compound, space group, case, theory, remark, result, observed
rhombohedral Bi2Te3, R-3m, -, r²SCAN+D4, -, shear modulus G 17 GPa; elastic modulus (E) 42 GPa, "shear modulus = 18 GPa (polycrystal, 300 K, resonant ultrasound), Young's modulus = 47 GPa (polycrystal, 300 K, resonant ultrasound)"
orthorhombic SrCaZnSb2, Cmc21, -, r²SCAN+rVV10, -, cell volume per atom 29.2 A^3/atom, -
tetragonal K2MgSnSe4, I-4, -, PET-OMAD-S (machine-learned potential), -, cell volume per atom 31.1 A^3/atom, -
trigonal Li2Ba2AgAsTe2(01-12), P3m1, -, r²SCAN+rVV10, -, specific surface energy 0.52 J/m^2, -
orthorhombic PtOF2, Pca21, Cl_O, r²SCAN+rVV10 with HSE06 band edges, further charges may be stable, transition level ε(+/0) measured from the VBM 1.57 eV; transition level ε(+/0) measured down from the CBM 0.85 eV, -
rutile SnO2, -, "Pt_Sn, optimal growth conditions for forming the defect", r²SCAN with HSE06 band edges, -, formation energy at the VBM for charge state +2 -0.97 eV; formation energy at the VBM for charge state +1 -0.70 eV; formation energy at the VBM for charge state 0 0.52 eV, -
monoclinic Sc4AsSeS2, P2/m, -, r2SCAN, -, second-order elastic constant C46 24.7 GPa, -
tetragonal SrAgIn6, P4/mmm, -, r2SCAN, -, interband ε2 at 3 eV 13; interband ε2 at 5 eV 2.5, -
hexagonal Cs2NaSb, P63/mmc, -, HSE06, -, calculated smallest direct gap 1.06 eV; calculated SOC-corrected band gap 0.88 eV; calculated SOC-corrected minimum direct gap 0.88 eV, -
rhombohedral Pd2NiSn4, R-3m, -, PBEsol, -, DOS near EF (about ±0.2 eV) 0.371 states/eV per atom, -
tetragonal Fr2MnBr5, I4mm, -, r²SCAN+U+rVV10, -, net spin moment 0.50 Bohr magnetons per atom, -
rhombohedral ScWN3(10-14), R3c, -, r2SCAN, may be polar, specific surface energy 2.31 J/m^2, -
tetragonal ScCrTaO6, P42nm, -, r²SCAN + SOC, -, local orbital moment on Cr for spin quantisation along the c axis -0.035 μB; local orbital moment on Ta for spin quantisation along the c axis -0.003 μB; mL(Cr) with spins along the a direction -0.039 μB; mL(Ta) with spins along the a direction -0.004 μB, -
CdHgZn2Se4, R3m, -, SOGGA, -, wavenumber of the lowest-lying optical phonon at the Brillouin zone centre (negative if imaginary) 22.54 1/cm, -
tetragonal Mg6InBi, P4/mmm, -, r2SCAN, -, cell volume per atom 23.0 A^3/atom, -
monoclinic Mo5Ru3Ni2, Cm, -, r2SCAN, -, enthalpy of formation 0.14 eV atom⁻¹, -
orthorhombic CaFe3O5(110), Cmcm, -, r2SCAN, -, specific surface energy 1.03 J/m^2, -
tetragonal SrPdBr4, I-4m2, -, r²SCAN+rVV10, -, E above hull 78 meV/atom; cohesive energy per atom 3.39 eV atom⁻¹; density ρ 4.39 g/cc, -
monoclinic Cu2HgGeSeS3, Cm, electrons as charge carriers, r²SCAN + SOC, "The undoped crystal's own electrons and holes change the coefficient by 10 μV/K or more up to 10¹⁸ per cm³ at 600 K and up to 10¹⁹ at 900 K, and the second set's often at heavier doping and lower temperature too. Those values hang on the gap, and on giving electrons and holes the same relaxation time. r2SCAN usually makes a gap too narrow. HSE06 gives these bands a gap of 0.95 eV", S at carrier concentration 1e+18 cm⁻³ and T = 300 K -179 μV K⁻¹; S at carrier concentration 1e+19 cm⁻³ and T = 300 K -66 μV K⁻¹; S at carrier concentration 1e+20 cm⁻³ and T = 300 K -40 μV K⁻¹, -
Sr2CaWO6, P21/c, -, r2SCAN, -, conduction-band Fröhlich electron–phonon coupling constant 3.06; stabilisation energy of the electron polaron 216 meV; m*_pol (electron) 2.1 mₑ; mean LO phonon frequency ωLO 68 meV, -
Li2BeGeS4, I-4, -, r2SCAN, -, E above hull 0.0 meV/atom; cohesive energy per atom 3.92 eV atom⁻¹; density ρ 2.53 g/cc, -
cubic BaAuGa, P213, "neutral Vac_Ga, 24-atom cell, μi = μi(pure element)", PBEsol, -, defect formation energy 1.98 eV, -
cubic perovskite BaNbO3, -, pH: 7, "a Pourbaix diagram (r²SCAN, with tabulated energies of ions and oxides)", -, "ΔG_pbx (pH 7, 1.23 V) 0.44 eV atom⁻¹; fraction of non-O, non-H atoms dissolved or released as gas at pH 7 and 1.23 V 50 %", -
Sr2Mg6Zn, C2/m, -, r2SCAN, -, second-order elastic constant C46 5.9 GPa, -